LaTaN3 [Cm] / r²SCAN / bulk modulus: 133 GPa
Cs2In7Sb [P-4m2], (102) surface plane / r²SCAN+rVV10 / surface energy: 0.53 J/m2
bilayer SnBi2Se4 / r²SCAN+rVV10 / normal stiffness: 35.6 GPa/nm / shear stiffness: 17.4 GPa/nm / gap between the layers' outermost nuclei: 2.779 Å
RbPbPS4 [P212121], electron carriers / r²SCAN + SOC / Seebeck coefficient at 600 K (doping 1e+18 per cm³): -636 μV/K / Seebeck coefficient at 600 K (doping 1e+19 per cm³): -438 μV/K / Seebeck coefficient at 600 K (doping 1e+20 per cm³): -243 μV/K / Seebeck coefficient at 600 K (doping 1e+21 per cm³): -87 μV/K
Li2MgSi [P-43m], lithium on the magnesium site, Wyckoff position 3c at (0, 0.5, 0.5), growth conditions giving the defect its lowest formation energy / r²SCAN with HSE06 band edges / formation energy with Fermi level at valence band top (charge 0): 0.16 eV / formation energy with Fermi level at valence band top (charge -1): 0.17 eV
ZnSO4 [I-4] / r²SCAN / hole mass (in the ab plane): 4.9 m_e / hole mass (along c): 7.5 m_e
t-LaNbO4, at a temperature of 600 K / r²SCAN / median free path (heat carriers): 3.4 nm / median speed (heat carriers): 2.6 km/s / median lifetime (heat carriers): 1.1 ps
Sr2NiIn2 [C2/m] / r²SCAN / bulk modulus: 38 GPa
Y2IrPd3In2 [P3m1] / r²SCAN / states at Fermi level with spin-orbit coupling: 0.53 per eV per atom
MnTe2 [Fd-3m] / SCAN+rVV10 / density of states within about 0.4 eV of the Fermi level: 0.391 states/eV per atom / largest spin moment on one atom: 3.681 μB / energy relative to the R-3m structure: 8.04 meV/atom [expt.: MnTe2 (Pa-3): ordered moment = 4.28 μB (for Mn, 4 K, neutron diffraction)]
NiSi5P4 [I-4], gap: HSE06, wavelength: 388, period: 106, width: 32, height: 159 / r²SCAN with the gap of HSE06, with independent particles / film's refractive index n at 388 nm: 3.87 / film's extinction coefficient k at 388 nm: 2.45
ZrTaC2 [P4/nmm], (100) surface plane, film thickness 9.6 Å / r²SCAN / work function: 3.47 eV
CsY2Ag3S5 [Cmcm] / r²SCAN / formation energy: -1.42 eV/atom
HfVO4 [P2/c] / r²SCAN+U / Neel temperature: 5.2 K / mean field temperature: 6.7 K / Curie Weiss temperature: 1.4 K / magnon bandwidth: 4.9 meV / fastest magnon speed: 1.1 km/s / slowest magnon speed: 0.77 km/s
HgInSeBr [P3m1] / r²SCAN+rVV10 / formation energy: -0.57 eV/atom
RbK3H4 [I4/mmm] / r²SCAN / nearest neighbours (K–H): 2.78 Å / nearest neighbours (Rb–H): 2.88 Å